Q: What does HSE06 + spin-orbit coupling give for rhombohedral barium bismuthate (space group R-3)?
A: The undoped conductivity over relaxation time (a, 600 K) is 0.033 ×10¹⁸ per Ω m s, the undoped conductivity over relaxation time (a, 900 K) is 0.45 ×10¹⁸ per Ω m s, the undoped conductivity over relaxation time (c, 600 K) is 0.026 ×10¹⁸ per Ω m s and the undoped conductivity over relaxation time (c, 900 K) is 0.37 ×10¹⁸ per Ω m s.

Task: estimate the HSE06 result for Na2Se2O7 (space group C2/c).
Answer: calculated least direct gap 5.36 eV, density 3.26 g/cm³ and energy above competing phases 26 meV/atom

Task: estimate the r²SCAN+rVV10 result for the CdO (100)/SrSe (100) interface.
Answer: work of separation 0.71 J/m², shortest distance across 2.64 Å and interface dipole -0.10 eV

Q: What does MGGAC give for ordered InP0.4As0.6 (space group I-4m2)?
A: The calculated smallest direct gap is 1.260 eV.
Experiment gives InP0.4As0.6 (alloy, F-43m) a band gap of 0.79 eV (film, 77 K, photoluminescence).

Task: estimate the PBE0 result for Ba2ZrTiS6 (space group Fm-3m).
Answer: calculated band gap 1.4 eV

Task: estimate the r²SCAN with HSE06 band edges result for an interstitial H atom (H_i) in Ga5P3Se3 (space group Pmm2) (Δμ at the growth limit of lowest defect ΔH_f).
Answer: formation energy with Fermi level in mid gap 1.13 eV

Task: estimate the r²SCAN+rVV10 with HSE06 band edges result for a film of Mg3Sb2 (0001) on HfSe2 (0001).
Answer: valence offset (film less substrate) 1.01 eV and conduction offset (film less substrate) 0.526 eV

Q: What does EAM (force field) give for Pd9NiAg2 (space group P4/mmm) ((001)-plane biaxial strain: -3%, cell clamped out of plane)?
A: The energy relative to the unstrained cell is 34.18 meV/atom and the mean in-plane stress, positive in tension is -13.32 GPa.